Values from experiment

composition & method & unit cell volume \\
\hline
PrInAu2 (Fm-3m, 16 atoms per cell) & experiment & 351.1 Å³, or 21.95 Å³ per atom \\
Ba2B5ClO9 (Pnn2, Z = 4, 293 K, diffraction) & experiment & 900.6 Å³, or 13.24 Å³ per atom \\
TiCdO3 (Pm-3m, Z = 1, diffraction) & experiment & 52.73 Å³, or 10.55 Å³ per atom \\
KCoAsO4 (R-3, hexagonal axes, 42 atoms per cell, 295 K, powder XRD) & experiment & 632.7 Å³, or 15.06 Å³ per atom \\